Ba2Nb2O7 in C2/m, at 4 GPa / r²SCAN / lattice constant a: 8.128 Å / lattice constant b: 8.260 Å / lattice constant c: 5.542 Å / density: 5.133 g/cm³ / mean distance to the nearest neighbour: 1.973 Å / shortest distance from O to its first shell of neighbours: 1.819 Å
zinc-blende GaSb in F-43m / AM05 / lattice constant a: 6.126 Å; vs lab value: a = 6.094 Å (300 K)
Co3Mn in R-3m / r²SCAN / lattice constant a: 5.030 Å / lattice constant c: 19.16 Å / density: 8.251 g/cm³ / mean distance to the nearest neighbour: 2.515 Å / shortest distance from Co to another atom: 2.514 Å
Fe3MnSi4 in R3, substitutional Ga on the Si site (next to 6 Fe, 1 Mn and 6 Si), substituted fraction x = 1/16 / GGA-PBEsol / lattice constant a: 6.253 Å / lattice constant c: 7.708 Å / mean distance from the doped site to its 13 nearest neighbours: 2.572 Å / change in volume per atom: 0.888 %
CrRh2 in P6_3/mmc / GGA-PBEsol / lattice constant a: 2.640 Å / lattice constant c: 12.74 Å / density: 11.13 g/cm³ / mean distance to the nearest neighbour: 2.513 Å
N4TaW3 in Pmm2 / r²SCAN / lattice constant a: 2.875 Å / lattice constant b: 2.883 Å / lattice constant c: 9.962 Å
Na3NbS2Se2 in Fmm2 / HSE / lattice constant a: 9.559 Å / lattice constant b: 11.05 Å / lattice constant c: 7.536 Å / density: 3.202 g/cm³ / mean distance to the nearest neighbour: 2.550 Å
alpha-N5P3 in C2/c, substitutional As on the P site (site 1 of 2), substituted fraction x = 1/12 / r²SCAN / lattice constant a: 8.179 Å / lattice constant b: 5.847 Å / lattice constant c: 9.267 Å / mean distance from the doped site to its 4 nearest neighbours: 1.744 Å / change in volume per atom: 1.347 %
GaIn3N6Sc2 in P3m1 / HSE / lattice constant a: 3.217 Å / lattice constant c: 15.55 Å
GeP3Se4Y8 in R-3m / r²SCAN / lattice constant a: 8.107 Å / lattice constant c: 20.10 Å
Ca10Ge16B6O51 in Pba2 / GGA-PBEsol / lattice constant a: 15.084 Å / lattice constant b: 26.324 Å / lattice constant c: 4.724 Å
Al3Si2Y2 in C2/m / r²SCAN / lattice constant a: 10.17 Å / lattice constant b: 4.041 Å / lattice constant c: 6.614 Å / density: 3.925 g/cm³ / mean distance to the nearest neighbour: 2.636 Å / β of the conventional cell: 101.2 °; vs lab value: a = 10.22, b = 4.035, c = 6.617 Å (X-ray diffraction, on the paper's own axes)
TaNbPd6 in P21/m, at 8 GPa / r²SCAN / lattice constant a: 4.813 Å / lattice constant b: 4.520 Å / lattice constant c: 10.89 Å / density: 12.79 g/cm³ / mean distance to the nearest neighbour: 2.719 Å / shortest distance from Ta to its first shell of neighbours: 2.715 Å
Ga2O3 in Ia-3, at 1.5 GPa / r²SCAN / lattice constant a: 9.243 Å / density: 6.308 g/cm³ / mean distance to the nearest neighbour: 1.933 Å / shortest distance from O to its first shell of neighbours: 1.928 Å / longest distance from O to its first shell of neighbours: 2.039 Å / change in volume: -0.690 %; vs lab value: Ga2O3 (Ia-3): a = 9.255 Å (film, X-ray diffraction); Ga2O3 (α, R-3c) at ambient pressure: density 6.48 g/cm³ (293 K)
Cl5Sb in P6_3/mmc, pressure: 0.5 GPa / HSE06+D3 / lattice constant a: 7.388 Å / lattice constant c: 7.892 Å / density: 2.662 g/cm³ / mean distance to the nearest neighbour: 2.309 Å / shortest distance from Sb to its first shell of neighbours: 2.293 Å / longest distance from Sb to its first shell of neighbours: 2.342 Å; vs lab value: Cl5Sb (hexagonal, P63/mmc) at ambient pressure: a = 7.49, c = 8.01 Å
AuAgSn2 in P21/m / r²SCAN / lattice constant a: 5.796 Å / lattice constant b: 4.194 Å / lattice constant c: 7.767 Å / density: 10.12 g/cm³ / mean distance to the nearest neighbour: 2.837 Å / β of the conventional cell: 109.6 °